Computed values

Task: estimate the DFT-r2SCAN result for HfGa2-type Al2Ti.
Answer: energy above hull 0.0 meV/atom, cohesive energy 4.43 eV/atom, states at Fermi level 0.33 per eV per atom, unenhanced Sommerfeld coefficient 2.31 mJ/(mol K²) and density 3.59 g/cm³
As measured, it has a density of 3.512 g/cm³ (X-ray density).

Q: What does PBEsol+DMFT give for RhMgIn3 (Pm-3m)?
A: The electronic heat capacity coefficient γ is 5.495 mJ/(mol K²).

Task: estimate the r2SCAN, harmonic, at constant volume result for Mg6NiO8 (Fm-3m, No. 225).
Answer: harmonic heat capacity at 298 K by r2SCAN 267 J/(mol K)

Task: estimate the DFT-r2SCAN result for Ta3Nb2Al (Cmmm).
Answer: energy above hull 70 meV/atom, cohesive energy 6.83 eV/atom, states at Fermi level 0.83 per eV per atom, unenhanced Sommerfeld coefficient 11.76 mJ/(mol K²), density 11.87 g/cm³ and formation energy with spin-orbit coupling -0.114 eV/atom

Task: estimate the DFT-r2SCAN result for LiNi4Al3 (P4/mmm).
Answer: energy above hull 39 meV/atom, cohesive energy 4.36 eV/atom, states at Fermi level 0.40 per eV per atom, unenhanced Sommerfeld coefficient 7.60 mJ/(mol K²) and density 5.82 g/cm³

Q: What does PBEsol+DMFT give for La2LiMgRu2Si4 (C222, No. 21)?
A: The electronic heat capacity coefficient γ is 18.63 mJ/(mol K²).

Q: What does r2SCAN+rVV10, harmonic, at constant volume give for TlCuTiS3 (Cmc21)?
A: The harmonic heat capacity at 298 K by r2SCAN is 137.4 J/(mol K).

Q: What does PBEsol+DMFT give for ZrCrB (P4/nmm)?
A: The electronic heat capacity coefficient γ is 4.887 mJ/(mol K²).

Task: estimate the DFT-r2SCAN result for MnNbTi (Imma, No. 74).
Answer: energy above hull 141 meV/atom, cohesive energy 4.72 eV/atom, states at Fermi level 0.61 per eV per atom, unenhanced Sommerfeld coefficient 4.32 mJ/(mol K²) and density 6.66 g/cm³

Q: What does PBEsol+DMFT give for Co4Nb2Pt3 (P-3m1, No. 164)?
A: The electronic heat capacity coefficient γ is 37.080 mJ/(mol K²).

Task: estimate the r2SCAN+rVV10 result for Cl8LiPu3 (R-3m, No. 166).
Answer: energy above hull 37 meV/atom, cohesive energy 4.30 eV/atom, states at Fermi level 0.97 per eV per atom, unenhanced Sommerfeld coefficient 27.6 mJ/(mol K²), density 5.56 g/cm³ and formation energy with spin-orbit coupling -2.295 eV/atom

Q: What does DFT-r2SCAN give for CHfInTi (P6_3mc, No. 186)?
A: The energy above hull is 21 meV/atom, the cohesive energy is 6.05 eV/atom, the states at Fermi level is 0.26 per eV per atom, the unenhanced Sommerfeld coefficient is 2.44 mJ/(mol K²), the density is 8.98 g/cm³ and the formation energy with spin-orbit coupling is -0.788 eV/atom.

Q: What does PET-OMAD-S (machine-learned potential) give for CaCrO4 (I41/amd)?
A: The entropy at 298.15 K is 122.16 J/(mol K).
Experiment gives CaCrO4 (I41/amd) a standard entropy of 134 J/(mol K) (tetragonal).

Q: What does PBEsol+DMFT give for ScV2N3 (Immm)?
A: The electronic heat capacity coefficient γ is 14.088 mJ/(mol K²).

Q: What does DFT-r2SCAN give for Ca2Ge4Pd3Pt (P-4m2, No. 115)?
A: The energy above hull is 35 meV/atom, the cohesive energy is 4.49 eV/atom, the states at Fermi level is 0.44 per eV per atom, the unenhanced Sommerfeld coefficient is 10.4 mJ/(mol K²), the density is 7.83 g/cm³ and the formation energy with spin-orbit coupling is -0.719 eV/atom.

Task: estimate the DFT-r2SCAN result for Au5ClRb8 (I-4, No. 82).
Answer: energy above hull 41 meV/atom, cohesive energy 2.26 eV/atom, states at Fermi level 0.70 per eV per atom, unenhanced Sommerfeld coefficient 23.1 mJ/(mol K²), density 5.21 g/cm³ and formation energy with spin-orbit coupling -0.481 eV/atom

Task: estimate the r2SCAN+rVV10 result for Cs4ThNp3Se8 (R-3m).
Answer: energy above hull 0.0 meV/atom, cohesive energy 4.67 eV/atom, states at Fermi level 0.34 per eV per atom, unenhanced Sommerfeld coefficient 12.8 mJ/(mol K²), density 6.48 g/cm³ and formation energy with spin-orbit coupling -1.732 eV/atom

Task: estimate the DFT-r2SCAN result for Co2CuY5 (I4/mcm, No. 140).
Answer: energy above hull 54 meV/atom, cohesive energy 4.31 eV/atom, states at Fermi level 0.87 per eV per atom, unenhanced Sommerfeld coefficient 16.48 mJ/(mol K²) and density 5.52 g/cm³

Task: estimate the r2SCAN with the coupling to phonons result for MnP-type rhodium monogermanide (spin-orbit: if heavy).
Answer: Sommerfeld coefficient γ in r2SCAN, with any correction for spin-orbit coupling 3.45 mJ/(mol K²)
Measurements on RhGe (Pnma) find a Sommerfeld coefficient of 3.54 mJ/(mol K²) (below 6 K, from the heat capacity, on a polycrystal).

Task: estimate the DFT-r2SCAN result for ScZnSb2 (Cm).
Answer: energy above hull 160 meV/atom, cohesive energy 3.08 eV/atom, states at Fermi level 0.41 per eV per atom, unenhanced Sommerfeld coefficient 3.88 mJ/(mol K²), density 6.51 g/cm³ and formation energy with spin-orbit coupling -0.438 eV/atom

Task: estimate the DFT-r2SCAN result for La2NiP2 (P6_3/mmc, No. 194).
Answer: energy above hull 30 meV/atom, cohesive energy 5.32 eV/atom, states at Fermi level 0.27 per eV per atom, unenhanced Sommerfeld coefficient 3.20 mJ/(mol K²) and density 5.89 g/cm³

Task: estimate the r2SCAN, harmonic, at constant volume result for Sc2Ni3Ge5 (Cmc21).
Answer: harmonic heat capacity at 298 K by r2SCAN 234 J/(mol K)

Q: What does PBEsol+DMFT give for MgCo2In (Fm-3m)?
A: The electronic heat capacity coefficient γ is 8.660 mJ/(mol K²).

Task: estimate the DFT-r2SCAN result for Gd7Pd3 (P6_3mc, No. 186).
Answer: energy above hull 0.0 meV/atom, cohesive energy 4.58 eV/atom, states at Fermi level 0.64 per eV per atom, unenhanced Sommerfeld coefficient 15.2 mJ/(mol K²) and density 8.52 g/cm³